| compound | symmetry | case | experiment | theory | volume [Å³/atom] |
|---|---|---|---|---|---|
| NaLiMgSe2 | P3m1 | - | - | PET-OMat-S (machine-learned potential) | 22.9 |
| Sc2CuGa2 | C2/m | - | - | DFT-r2SCAN | 17.8 |
| Tb6TcO12 | R-3 | - | - | DFT-r2SCAN | 13.6 |
| CuCo3Pd2Se8 | R3m | - | - | DFT-r2SCAN | 18.6 |
| TiCoP | F-43m | - | - | SCAN | 13.2 |
| Ti4Pt4Sn3Si | Amm2 | - | - | PET-OMAD-S (machine-learned potential) | 18.7 |
| Si2Te3S | Cm | - | - | r2SCAN+D3(BJ) | 33.0 |
| Hf2Fe | Fd-3m | - | volume 18.29 Å³/atom (diffraction) | DFT-r2SCAN | 18.2 |
| NdIrGe | Pnma | - | - | DFT-r2SCAN | 19.9 |
| Ca2IrGaN | P4/mmm | - | - | DFT-HSE06 | 19.1 |
| AgCuAl2Te4 | I-4 | +3% biaxial strain in the (100) plane | - | r2SCAN+rVV10+SOC | 29.2 |
| SbNO | P32 | - | - | DFT-r2SCAN | 16.7 |